compound & space group & system & method & remark & result & measured \\
\hline
Ba3As14 & P21/c, #14 & N atom occupying an As lattice site, 4e (0.39, 0.56, 0.82), under optimal growth conditions for forming this defect & r2SCAN+rVV10 with HSE06 band edges & further charges may be stable & charge-state 0 formation energy (EF at the VB maximum) 1.79 eV & - \\
FrNaH2 & P4/nmm, #129 & - & r²SCAN & - & electron band mass 0.45 m_e & - \\
EuMg2Sb2 & P-3m1, #164 & - & r²SCAN & - & cell length a 4.701 angstrom; lattice constant c 7.661 angstrom & a = 4.686, c = 7.723 Å (trigonal CaAl2Si2-type, 300 K, powder XRD) \\
BaAgF5 & C2/c, #15 & - & r²SCAN & - & computed lowest direct bandgap 0.62 eV & - \\
Ba3Si2 & Cmmm, #65 & - & r²SCAN & - & E_hull 113 meV atom⁻¹; E_coh per atom 3.46 eV per atom; mass density 4.15 g/cm3 & - \\
Ba2P2Se6 & R-3, #148 & - & r2SCAN+rVV10 & - & E_hull 50 meV atom⁻¹; E_coh per atom 3.94 eV per atom; mass density 4.77 g/cm3 & - \\
MgZnO2 & Pmn21 & +1.6% biaxial strain in the (001) plane & r2SCAN+D4 & - & total energy per atom referenced to zero strain 2.587 meV atom⁻¹; average in-plane normal stress (+ tensile, − compressive) 2.053 GPa & - \\
AgRhS2 & P21/m & - & r2SCAN+rVV10 & - & total magnetic moment per atom 0.00 μ_B/atom & - \\
Rb2Al2Si3O10 & Fdd2 & - & r²SCAN & - & shear elastic modulus 23.1 GPa; Young's modulus (Y) 55.3 GPa; Poisson's ratio 0.20; mass density 2.97 g/cm3; K 30.0 GPa; universal elastic anisotropy (AU) 1.1 & - \\
W7MoSe16 & P-6m2, #187 & W interstitial, under the most favorable growth conditions for the defect & r2SCAN+rVV10 with HSE06 band edges & - & charge-state -2 formation energy (EF at the VB maximum) 8.54 eV & - \\
IrSbAs & P21/c, #14 & - & r²SCAN & - & conduction-band effective mass along b 0.30 m_e; effective electron mass m*e (∥ [10−1]) 0.38 m_e; effective electron mass m*e (∥ [101]) 1.2 m_e & - \\
Fe2CoB2 & P4/mbm, #127 & - & r²SCAN & - & total magnetic moment per atom 1.24 μ_B/atom & - \\
YCuTeS & P21/c, #14 & Fe atom occupying a Cu lattice site & r2SCAN with HSE06 band edges & further charges may be stable & zero-phonon line for hole capture in charge state 0 0.71 eV; lattice relaxation energy for hole capture by the 0 charge state 0.16 eV; average phonon energy for hole capture in charge state 0 18 meV; Huang–Rhys factor (lower bound) for hole capture in the 0 charge state 9.2; classical barrier for nonradiative hole capture in charge state 0 0.45 eV; luminescence band maximum for radiative capture of a hole by the defect with charge 0 0.55 eV & - \\
K2Al2As2O7 & P-3m1, #164 & - & r²SCAN & - & Al quadrupolar coupling constant CQ (absolute value) 5.00 MHz; highest Al NQR frequency 1.50 MHz; electric field gradient (EFG) Vzz at arsenic nuclei -25.6 ×10²¹ V/m²; asymmetry parameter of the electric field gradient at As 0.00; As quadrupolar coupling constant CQ (absolute value) 192 MHz; highest As NQR frequency 96.2 MHz & - \\
AgRhSnS4 & Imma & at 300 K & r²SCAN & - & phonon thermal conductivity along the a axis 4.7 W/(m·K); lattice thermal conductivity along the b axis 4.6 W/(m·K); κ_lat (c axis) 4.2 W/(m·K) & - \\
BaAgBi & P4/nmm, #129 & - & HISS+SOC & doubtful: so small a gap may close between the k-points & computed band-gap energy 0.06 eV & - \\
MnFeCo2Ni6 & Pm, #6 & - & r2SCAN+rVV10 & - & formation enthalpy 0.01 eV per atom & - \\
Ti5NbIr6 & Immm, #71 & 193Ir nuclear gamma resonance (NGR) spectrum & r²SCAN & - & average Mössbauer isomer shift (IS) referenced to iridium metal 1.23 mm/s & - \\
Tl3AgPu2Se6 & C2/m & - & HSE06 & - & computed lowest direct bandgap 0.64 eV & - \\
RbMgPuBr6 & P-31c, #163 & - & r2SCAN+U & - & shortest Mg–Br bond length 2.70 angstrom; shortest Pu–Br bond length 2.89 angstrom; shortest Rb–Br bond length 3.45 angstrom & - \\
EuSbO2Br & Cmcm, #63 & - & r²SCAN & - & E_hull 0.0 meV atom⁻¹; E_coh per atom 4.51 eV per atom; mass density 6.51 g/cm3; formation energy E_f calculated with spin–orbit coupling (SOC) -2.147 eV per atom & - \\
CeP2O7 & P212121, #19 & - & r²SCAN & - & computed band-gap energy 1.84 eV & - \\
Cd2BeZnS2Se2 & Pm & - & HSE06 & - & computed band-gap energy 2.61 eV & - \\
La3YCo & C2/m & - & r²SCAN & - & avg. Bader vol. (La) 34.9 Å^3; avg. Bader vol. (Y) 29.7 Å^3; avg. Bader vol. (Co) 25.1 Å^3 & - \\